Calculated properties

BiYO (space group #129); PET-MAD, harmonic, on a structure that the potential relaxed and DFT didn't; upper-to-lower edge frequency ratio of the lowest phonon band gap (machine-learning potential, 1 if no gap) 1.08; vibrational zero-point energy calculated with a machine learning force field 37.4 meV/atom; vibrational entropy at 298 K from a machine-learning potential 101.7 J/(mol K)
Gd2Sr2O5 (space group #166); PET-OMat, harmonic, on a structure that the potential relaxed and DFT didn't; upper-to-lower edge frequency ratio of the lowest phonon band gap (machine-learning potential, 1 if no gap) 1; vibrational zero-point energy calculated with a machine learning force field 45.2 meV/atom; vibrational entropy at 298 K from a machine-learning potential 245.7 J/(mol K)
CsLi3TiS4 (space group R3m); a learned potential, harmonic, on a structure that the potential relaxed and DFT didn't; upper-to-lower edge frequency ratio of the lowest phonon band gap (machine-learning potential, 1 if no gap) 1.21; vibrational zero-point energy calculated with a machine learning force field 41.0 meV/atom; vibrational entropy at 298 K from a machine-learning potential 273.6 J/(mol K)
TiWO5 (space group P4/n); a learned potential, harmonic, on a structure that the potential relaxed and DFT didn't; upper-to-lower edge frequency ratio of the lowest phonon band gap (machine-learning potential, 1 if no gap) 1.17; vibrational zero-point energy calculated with a machine learning force field 73.2 meV/atom; vibrational entropy at 298 K from a machine-learning potential 137.2 J/(mol K)
TlNa2Cl3 (space group #164); a learned potential, harmonic, on a structure that the potential relaxed and DFT didn't; upper-to-lower edge frequency ratio of the lowest phonon band gap (machine-learning potential, 1 if no gap) 1; vibrational zero-point energy calculated with a machine learning force field 22.6 meV/atom; vibrational entropy at 298 K from a machine-learning potential 252.0 J/(mol K)
Rh5La7 (space group #12); a learned potential, harmonic, on a structure that the potential relaxed and DFT didn't; upper-to-lower edge frequency ratio of the lowest phonon band gap (machine-learning potential, 1 if no gap) 1; vibrational zero-point energy calculated with a machine learning force field 16.8 meV/atom; vibrational entropy at 298 K from a machine-learning potential 574 J/(mol K)
Sn6Ag3As (space group #11); PET-MAD, harmonic, on a structure that the potential relaxed and DFT didn't; upper-to-lower edge frequency ratio of the lowest phonon band gap (machine-learning potential, 1 if no gap) 1.04; vibrational zero-point energy calculated with a machine learning force field 21.3 meV/atom; vibrational entropy at 298 K from a machine-learning potential 442 J/(mol K)
TiAl2Ba3B2O10F2 (space group #38); a learned potential, harmonic, on a structure that the potential relaxed and DFT didn't; upper-to-lower edge frequency ratio of the lowest phonon band gap (machine-learning potential, 1 if no gap) 1.07; vibrational zero-point energy calculated with a machine learning force field 79.4 meV/atom; vibrational entropy at 298 K from a machine-learning potential 388 J/(mol K)
TiSiO4 (space group Cmcm); a learned potential, harmonic, on a structure that the potential relaxed and DFT didn't; upper-to-lower edge frequency ratio of the lowest phonon band gap (machine-learning potential, 1 if no gap) 1.12; vibrational zero-point energy calculated with a machine learning force field 90.9 meV/atom; vibrational entropy at 298 K from a machine-learning potential 82.2 J/(mol K)
Al3YS6 (space group #15); PET-MAD, harmonic, on a structure that the potential relaxed and DFT didn't; upper-to-lower edge frequency ratio of the lowest phonon band gap (machine-learning potential, 1 if no gap) 1; vibrational zero-point energy calculated with a machine learning force field 48.2 meV/atom; vibrational entropy at 298 K from a machine-learning potential 250 J/(mol K)
Ti2ZnBaN4 (space group #129); PET-MAD, harmonic, on a structure that the potential relaxed and DFT didn't; upper-to-lower edge frequency ratio of the lowest phonon band gap (machine-learning potential, 1 if no gap) 1; vibrational zero-point energy calculated with a machine learning force field 63.1 meV/atom; vibrational entropy at 298 K from a machine-learning potential 170.4 J/(mol K)
Ru3As2 (space group #12); PET-MAD, harmonic, on a structure that the potential relaxed and DFT didn't; upper-to-lower edge frequency ratio of the lowest phonon band gap (machine-learning potential, 1 if no gap) 1; vibrational zero-point energy calculated with a machine learning force field 30.8 meV/atom; vibrational entropy at 298 K from a machine-learning potential 169.5 J/(mol K)
Ca2Nb2O7 (space group Pna21); a learned potential, harmonic, on a structure that the potential relaxed and DFT didn't; upper-to-lower edge frequency ratio of the lowest phonon band gap (machine-learning potential, 1 if no gap) 1.03; vibrational zero-point energy calculated with a machine learning force field 64.6 meV/atom; vibrational entropy at 298 K from a machine-learning potential 228 J/(mol K) [experimental value: Ca2Nb2O7 (P21): standard entropy = 212.4 J/(mol K) (298.15 K, relaxation calorimetry)]
HfCaO (space group #59); PET-MAD, harmonic, on a structure that the potential relaxed and DFT didn't; upper-to-lower edge frequency ratio of the lowest phonon band gap (machine-learning potential, 1 if no gap) 1; vibrational zero-point energy calculated with a machine learning force field 41.8 meV/atom; vibrational entropy at 298 K from a machine-learning potential 85.8 J/(mol K)
Y2La3Si5 (space group #12); PET-OMat, harmonic, on a structure that the potential relaxed and DFT didn't; upper-to-lower edge frequency ratio of the lowest phonon band gap (machine-learning potential, 1 if no gap) 1.12; vibrational zero-point energy calculated with a machine learning force field 33.1 meV/atom; vibrational entropy at 298 K from a machine-learning potential 323 J/(mol K)
VFeSbO6 (space group #102); a learned potential, harmonic, on a structure that the potential relaxed and DFT didn't; upper-to-lower edge frequency ratio of the lowest phonon band gap (machine-learning potential, 1 if no gap) 1; vibrational zero-point energy calculated with a machine learning force field 75.3 meV/atom; vibrational entropy at 298 K from a machine-learning potential 142.2 J/(mol K)
Pt4Rh4Si3B (space group #215), element: B; a learned potential, harmonic, on a structure that the potential relaxed and DFT didn't; upper-to-lower edge frequency ratio of the lowest phonon band gap (machine-learning potential, 1 if no gap) 1.2; vibrational zero-point energy calculated with a machine learning force field 41.0 meV/atom; vibrational entropy at 298 K from a machine-learning potential 342 J/(mol K); boron phonon band centre from a machine-learned interatomic potential 307 cm^-1; 1D u_rms (B, 298 K, ML potential) 0.100 angstrom
PdIn2Se4 (space group P21/c); PET-MAD, harmonic, on a structure that the potential relaxed and DFT didn't; upper-to-lower edge frequency ratio of the lowest phonon band gap (machine-learning potential, 1 if no gap) 1.03; vibrational zero-point energy calculated with a machine learning force field 25.7 meV/atom; vibrational entropy at 298 K from a machine-learning potential 276.5 J/(mol K)
ZnMgS2 (space group #160); a learned potential, harmonic, on a structure that the potential relaxed and DFT didn't; upper-to-lower edge frequency ratio of the lowest phonon band gap (machine-learning potential, 1 if no gap) 1.02; vibrational zero-point energy calculated with a machine learning force field 43.9 meV/atom; vibrational entropy at 298 K from a machine-learning potential 108.0 J/(mol K)
BaNiTe3 (space group P21/m); PET-MAD, harmonic, on a structure that the potential relaxed and DFT didn't; upper-to-lower edge frequency ratio of the lowest phonon band gap (machine-learning potential, 1 if no gap) 1.34; vibrational zero-point energy calculated with a machine learning force field 20.3 meV/atom; vibrational entropy at 298 K from a machine-learning potential 224.0 J/(mol K)
TiNiB6N6F6 (space group #149); a learned potential, harmonic, on a structure that the potential relaxed and DFT didn't; upper-to-lower edge frequency ratio of the lowest phonon band gap (machine-learning potential, 1 if no gap) 1.01; vibrational zero-point energy calculated with a machine learning force field 117.8 meV/atom; vibrational entropy at 298 K from a machine-learning potential 270 J/(mol K)
ZrFeF7 (space group #70); PET-OMat, harmonic, on a structure that the potential relaxed and DFT didn't; upper-to-lower edge frequency ratio of the lowest phonon band gap (machine-learning potential, 1 if no gap) 1; vibrational zero-point energy calculated with a machine learning force field 52.5 meV/atom; vibrational entropy at 298 K from a machine-learning potential 208.8 J/(mol K)
RuZnY2O6 (space group #14); PET-OMat, harmonic, on a structure that the potential relaxed and DFT didn't; upper-to-lower edge frequency ratio of the lowest phonon band gap (machine-learning potential, 1 if no gap) 1.03; vibrational zero-point energy calculated with a machine learning force field 58.4 meV/atom; vibrational entropy at 298 K from a machine-learning potential 211 J/(mol K)
TiBaBO4F (space group #1); a learned potential, harmonic, on a structure that the potential relaxed and DFT didn't; upper-to-lower edge frequency ratio of the lowest phonon band gap (machine-learning potential, 1 if no gap) 1.05; vibrational zero-point energy calculated with a machine learning force field 82.5 meV/atom; vibrational entropy at 298 K from a machine-learning potential 152.8 J/(mol K)